Cu3AsS4 (space group Pmn21), (100) plane strained biaxially by -0.5% by r2SCAN => a-axis lattice constant 7.404 Å, lattice constant b 6.375 Å, unit-cell parameter c 6.096 Å, theoretical density 4.545 g/cm³, average nearest-neighbor distance 2.252 Å, shortest center-to-vertex distance in the S coordination polyhedron 2.233 Å; vs experiment: Cu3AsS4 (Pmn21): a = 7.399, b = 6.428, c = 6.145 Å (diffraction, on the paper's own axes); unstrained Cu3AsS4 (enargite, Pmn21): density 4.4 g/cm³ (mineral, specific gravity)
Te3Se (space group Pmmn) by r²SCAN+rVV10 => first-neighbor distance r(Te–Se) 2.73 Å, smallest tellurium–tellurium separation d_min 3.04 Å
Nb4SnC2P (space group P-6m2) by r2SCAN => density of states at the Fermi energy 0.43 per eV per atom
ordered AuTe0.5Se0.5 (space group Cm) by r²SCAN+rVV10 => selenium 4p occupation number per atom 4.5, occupied Se 4p band centre relative to E_F -3.53 eV
Sr2Zn2Sb2O (space group P63/mmc) by r2SCAN => V_zz(Zn) -0.96 ×10²¹ V/m², Zn quadrupolar asymmetry parameter η_Q 0.00, magnitude of C_Q(Zn) 2.82 MHz, position of the highest-frequency peak in the zinc NQR spectrum 0.846 MHz, V_zz(Sb) -13.7 ×10²¹ V/m², Sb quadrupolar asymmetry parameter η_Q 0.00
tetragonal K2HgO2(001) grown on orthorhombic SrCaSi(001) by r²SCAN+rVV10 => ideal work of separation (W_sep) 0.48 J m⁻², shortest interfacial contact distance 2.45 Å, interfacial dipole energy -1.75 eV
Mg2PdPt (space group Cmmm) by r2SCAN => real part of the relative permittivity at 633 nm -10, ε_2 at 633 nm 14
InAl3Se2Te4 (space group Imm2) by PET-OMat-S (machine-learned potential) (remark: without LO-TO splitting) => ω_max(Γ) 247 1/cm
chalcopyrite ZnSiN2 by BEEF-vdW => volume 10.6 Å³/atom
ZnTa4Te4Se4 (space group F-43m) by r²SCAN+rVV10 => Te quadrupolar asymmetry parameter η_Q 0.00, V_zz(Se) -0.70 ×10²¹ V/m², Se quadrupolar asymmetry parameter η_Q 0.00
melt-quenched amorphous SiBaYOxNy (Si:Ba:Y = 54:38:8, O:N = 56:44) by r²SCAN+rVV10 (remark: a learned potential made the glass) => density (d) 4.308 g/cm³, Young modulus 76.611 GPa, average cation coordination number 5.358, average distance between bonded atoms 2.330 Å, energy of formation -2.335 eV/atom
MgAu2Zn4 (space group P42/mnm) by r2SCAN => volume 16.7 Å³/atom
Ca2Mg2Zn15 (space group R-3m), spin-orbit: if heavy by phonons alone in r²SCAN, at 300 K => phonon contribution to the electrical resistivity at room temperature 17.09 μΩ·cm, electron MFP at room temperature (r²SCAN, incl. SOC correction if any) 8.7 nm
Zr2GeSnO8 (space group I-4) by r²SCAN+rVV10 (remark: doubtful) => directionally averaged hole effective mass (harmonic mean) 3.243 mₑ
RbCu2Br3 (space group Cmcm) by r²SCAN+rVV10 => C11 29.1 GPa, C12 13.6 GPa, C13 22.3 GPa, C22 20.0 GPa, C23 17.4 GPa, C33 45.3 GPa
Y6CO2N2 (space group C2/m) by r2SCAN => nitrogen 2p occupation number per atom 4.1, occupied N 2p band centre relative to E_F -3.75 eV
ScRu3Ga4 (space group Pmma) by r2SCAN => V_zz(Sc) 2.03 ×10²¹ V/m², Sc quadrupolar asymmetry parameter η_Q 0.65, magnitude of C_Q(Sc) 10.8 MHz, position of the highest-frequency peak in the scandium NQR spectrum 2.21 MHz
Ba2Ag4InGe3 (space group P-4m2) by r2SCAN => real part of the relative permittivity at 633 nm -6.0, ε_2 at 633 nm 8.8
Rb2Zr3OF12 (space group R-3m), 300 K by r2SCAN => a-axis κ_ph within one 100 nm crystallite 1.4 W/(m K), κ_L ∥ b (within one 100 nm grain) 1.4 W/(m K), intragrain lattice thermal conductivity along c for a grain size of 100 nm 0.63 W/(m K)
C8H14ClNO (space group P21) by r²SCAN+rVV10 => band gap pressure coefficient -68.9 meV/GPa, calculated band-gap deformation potential dE_g/d ln V 0.95 eV, calculated volume deformation potential of the minimum direct band gap 0.89 eV, bulk modulus (K) 13.7 GPa
tetragonal TiAl3(001)/cubic GaAs(110) Schottky contact by r²SCAN+rVV10 with HSE06 band edges (remark: this method failed a lab check: a barrier's change between two metals on one substrate) => Schottky barrier to the conduction band 0.660 eV, Schottky barrier to the valence band 0.646 eV
Sc5Ni2Bi (space group I4/mcm) by r2SCAN => bismuth 6p occupation number per atom 4.1, occupied Bi 6p band centre relative to E_F -3.22 eV
delafossite CuInO2 by HSE06+D3 => formation energy -1.20 eV/atom
ZrMoSi2C4 (space group P3m1), ordered P3m1 structure with 20% unlike-atom pairs by AM05 (remark: doubtful: the average over energy may be far from the value at the Fermi level itself, and can even change the other way) => electronic density of states near the Fermi level (within about 0.4 eV) 0.357 states/eV per atom
CaGa2O4 (space group Pna21), holes by r²SCAN+SOC (remark: The holes are so heavy that they may hop rather than move in bands, which the calculation assumes) => highest power factor normalised by the relaxation time at room temperature 4.9 ×10¹⁰ W/(m K² s), highest power factor normalised by the relaxation time at 600 K 5.0 ×10¹⁰ W/(m K² s), highest power factor normalised by the relaxation time at 900 K 5.0 ×10¹⁰ W/(m K² s)
Cu2AlBSe4 (space group I-4), temperature: 900, carriers: electrons, doping: 19 by r2SCAN => longitudinal elastic stiffness given to AMSET 136 GPa
hexagonal Cr2AlC(10-10)/tetragonal CdZnTe2(100) [zincblende (110)] Schottky contact by r²SCAN+rVV10 with HSE06 band edges (remark: this method failed a lab check: a barrier's change between two metals on one substrate) => Schottky barrier to the conduction band 0.609 eV, Schottky barrier to the valence band 0.920 eV
Au7Co (space group Fm-3m), on the lattice of Ir7Co by r2SCAN => magnetization M 0.25 μB/atom
V2MoO8 (space group C2/m) by r2SCAN => magnitude of C_Q(Mo) 3.46 MHz, position of the highest-frequency peak in the molybdenum NQR spectrum 0.984 MHz
ordered InTe0.5Se0.5 (space group Ima2) by PBEsol (remark: doubtful: the cell and its end members may not have kept one structure) => mixing enthalpy with respect to I4/mcm InTe and I4/mcm InSe 10.01 meV per atom
Na2MnN2 (space group Ibam) by r2SCAN => magnetization M 0.00 μB/atom
MgIrB(10-11) surface (space group P6222) by r2SCAN => surface energy σ 1.81 J m⁻²